First-principles data

PET-OMat-S+D3(BJ) (machine-learned potential) run on NaBeSb in P4/nmm finished: V/N = 20 Å³/atom [measured: NaBeSb (P63/mmc): volume 23.10 Å³/atom (diffraction)]
HSE06 run on barium orthovanadate (Ba₃V₂O₈) in R3̄m, biaxially strained by +1% in the (0001) plane finished: V/N = 16 Å³/atom [measured: unstrained Ba3V2O8 (R-3m): volume 15.79 Å³/atom (diffraction)]
r2SCAN run on Ba₆SiGeO₂ in I4̄2m, ε_[110] = +1.5%, uniaxial finished: V/N = 31 Å³/atom
r2SCAN+rVV10 run on spinel CuRh₂Se₄ finished: V/N = 19 Å³/atom
MACE-MPA-0 (machine-learned potential) run on lead tungsten oxide Pb₂WO₅ in C2/c finished: V/N = 16 Å³/atom
vdW-DF3-opt2 run on cesium silver fluoride Cs₃AgF₄ in Immm finished: V/N = 24 Å³/atom
r2SCAN run on ScHf₃B₂BiS in P3m1 finished: V/N = 18 Å³/atom
r2SCAN+rVV10 run on cadmium beryllium selenide Cd₃BeSe₄ in P4̄3m finished: V/N = 25 Å³/atom
r2SCAN run on CaMg5 in P6/mmm finished: V/N = 27 Å³/atom
r2SCAN+rVV10 run on tin niobium chloride Sn₂NbCl₈ in C2/m finished: V/N = 28 Å³/atom
PBEsol run on intermetallic Pd₄Ag in R3̄m, ε_[112̄0] = -1%, uniaxial finished: V/N = 15 Å³/atom
PBEsol run on intermetallic Pd₂PtCdIn₂ in Pmc2₁ finished: V/N = 17 Å³/atom
r2SCAN run on intermetallic VW in Pm3̄m finished: V/N = 14 Å³/atom
r2SCAN run on Si₂.₈₇₅Fe₀.₁₂₅N₄ in P6₃/m, chemically disordered alloy finished: V/N = 10 Å³/atom
r2SCAN run on Gd1.75La0.25CuO4 in I4/mmm, random alloy finished: V/N = 13 Å³/atom
r2SCAN run on CaCuRhSi₂ in I4/mmm, chemically disordered alloy finished: V/N = 16 Å³/atom